Simulation summary

Formula	Space group	Case	Theory	Remark	Result	expt.
NaCmF4	P3	-	hybrid DFT (HSE06)	-	theoretical smallest direct gap 7.46 eV; theoretical band gap with SOC 6.41 eV	-
orthorhombic beryllium silicon nitride	-	Si_Be defect, in the growth that favours it most	r2SCAN with HSE06 band edges	further charges may be stable	charge-state +2 formation energy (EF at the VB maximum) -5.12 eV; charge-state +1 formation energy (EF at the VB maximum) -0.28 eV; charge-state 0 formation energy (EF at the VB maximum) 4.40 eV	-
barium magnesium fluoride	Cmc21	-	hybrid DFT (HSE06)	-	bulk modulus K 61 GPa	bulk modulus 60.65 GPa (orthorhombic, 293 K, adiabatic, Hill average of single-crystal constants, ultrasonic pulse)
monoclinic strontium aluminosilicate	C2/c	at 600 K	DFT (r2SCAN)	-	50% thermal conductivity accumulation frequency at 100 nm grain size 157 cm^-1; 90% thermal conductivity accumulation frequency at 100 nm grain size 589 cm^-1	-
orthorhombic calcium ferrate(IV)	-	-	r2SCAN+U	-	local magnetic moment on Fe 3.48 μB	ordered moment 3.5 μB (for Fe, the larger of two Fe moments, in a spiral model, at 15 K, by neutron diffraction, on a powder)
Y2Pt4SnGe3	P-4m2	-	DFT (r2SCAN)	-	modulus of rigidity 16.8 GPa; Young's modulus (Y) 48.2 GPa; Poisson ratio (ν) 0.43; density 11.3 g/cc; incompressibility K 106 GPa; universal anisotropy index A^U 9.2	-
Y4MgRu2Cu	R-3m	-	DFT (r2SCAN)	-	mean Y Bader volume 16.4 Å3; mean Mg Bader volume 9.6 Å3; mean Ru Bader volume 36.0 Å3; mean Cu Bader volume 22.1 Å3	-
bixbyite indium oxide	Ia-3	Ca_In defect	hybrid DFT (HSE06)	the host may rearrange around Ca_In(+1)	net spin moment at charge +1 2 μB	-
ZrFe4Au	F-43m	-1.5% biaxial strain in the (001) plane	EAM (force field)	-	minimum optical phonon frequency ω_min at the Γ point (imaginary modes negative) 131.8 cm^-1	-
C3H7ClOSn	P21/c	-	r2SCAN+rVV10 shifted to the HSE06 gap	-	direct absorption onset at α = 1 μm⁻¹ 4.35 eV; theoretical blueshift of the absorption onset from the bandgap 0.24 eV; direct absorption onset at α = 10 μm⁻¹ 4.58 eV; α_dir(589 nm) 0.00 per μm; photovoltaic efficiency limit of a 0.5 μm film from direct optical transitions 0.0 %	-
SrNi5Sb3	Cmcm	-	DFT (r2SCAN)	-	interband ε2 at 0.5 eV 66; interband ε2 at 0.75 eV 48; interband ε2 at 1 eV 36; interband ε2 at 1.25 eV 26; interband ε2 at 1.5 eV 20; interband ε2 at 2 eV 14	-
CaMgGe	Pnma	-	hybrid DFT (HSE06)	-	theoretical bandgap energy 0.3 eV	-
MnCuSi2P4	I-4	-	DFT (r2SCAN)	-	V/N 19 Å^3/atom	-
ZrNbW4	F-43m	neutral Nb-on-W antisite, 24-atom cell	DFT (r2SCAN)	-	D(E) averaged from about 0.4 eV below to about 0.4 eV above EF 0.476 states/eV per atom	-
CaY4In5	P4/mmm	-	DFT (r2SCAN)	-	avg. Bader charge (Ca) 1.30 e; avg. Bader charge (Y) 1.42 e; avg. Bader charge (In) -1.39 e	-
RuAl2(111)/SiO2(101) [I-42d]	-	-	r2SCAN+rVV10	-	shortest interatomic distance across the interface 1.88 Å	-
LiVF3	R3c	(11-20) surface	r2SCAN+U	-	surface IP 4.1 eV	-
Cu2MgSiSe2S2	Fmm2	at 600 K	DFT (r2SCAN)	-	frequency at 50% cumulative lattice thermal conductivity 36 cm^-1; frequency at 90% cumulative lattice thermal conductivity 117 cm^-1	-
calcium chloride	-	(101)-oriented slab, about 14 Å thick	HISS	-	IP 8.8 eV	-
AuAsS	Pca21	at 300 K	r2SCAN+rVV10	-	cubic-to-harmonic force ratio in percent at classical thermal displacements 16; Γ_4ph as a percentage of Γ_total for heat-carrying phonons 12; wave-like tunneling share of κL in percent 0.00	-
Mg3BN3	P63/mmc	-	DFT (r2SCAN)	-	energy above hull (E_hull) 16 meV/atom; cohesive energy (E_coh) 4.71 eV atom⁻¹; density 2.41 g/cc	density 2.4 g/cm³ (hexagonal, Mg3BN3(I), low-pressure phase, calculated from lattice parameters)
CuSnAs2	I-42d	-	DFT (r2SCAN)	-	ρλ along the worst axis 16.4 ×10⁻¹⁶ Ω m²	-
K3Ge(OH)S3·H2O	P-1	-	r2SCAN+rVV10	-	modulus of rigidity 12 GPa; Young's modulus (Y) 30 GPa	-
Ba2MgPt4Ge3	P-4m2	-	DFT (r2SCAN)	-	ħω_p (intraband, unscreened) 4.17 eV; lowest of the three principal unscreened plasma energies 3.58 eV; lowest plasmon energy 12.47 eV; Q_LSP (−ε′/ε″) at 633 nm 0.36; αs (opaque sample) 42 %; luminous transmittance of a 10 nm thick film 37 %	-